DFT results

Within vdW-DF2, rock-salt potassium fluoride (remark: without LO-TO splitting) is found to have a highest optical phonon frequency at Γ of 194 cm^-1. Measurements on it find a highest zone-centre phonon of 185.8 cm⁻¹.

the Sr-Ag compound Sr$_{4}$Ag (#221) was studied in DFT-r2SCAN (remark: without LO-TO splitting), where its highest optical phonon frequency at Γ equals 138 cm^-1.

Within DFT-r2SCAN, the W-Co compound W$_{2}$Co (#65) (remark: without LO-TO splitting) is found to have a highest optical phonon frequency at Γ of 240 cm^-1.

Sn$_{2}$HfGeN$_{4}$ (#8) (+3% uniaxial strain along [010]) was studied in DFT-PBEsol (remark: without LO-TO splitting), where its highest optical phonon frequency at Γ equals 752 cm^-1.

ScTiP2 (R-3m) (at 5 GPa) was studied in DFT-PBEsol (remark: without LO-TO splitting), where its highest optical phonon frequency at Γ equals 404 cm^-1.

HgIn$_{4}$As$_{4}$Te (#160) was studied in SevenNet-l3i5+D3(BJ) (machine-learned potential) (remark: without LO-TO splitting), where its highest optical phonon frequency at Γ equals 206 cm^-1.

Within DFT-r2SCAN, beta-trisilicon tetranitride (remark: without LO-TO splitting) is found to have a highest optical phonon frequency at Γ of 1069 cm^-1. In the lab, it shows a highest zone-centre phonon of 1047 cm⁻¹ (Raman).

the Ti-Cu-Zn-Al compound TiCuZnAl (#216) was studied in DFT-HSE06 (remark: without LO-TO splitting), where its highest optical phonon frequency at Γ equals 267 cm^-1.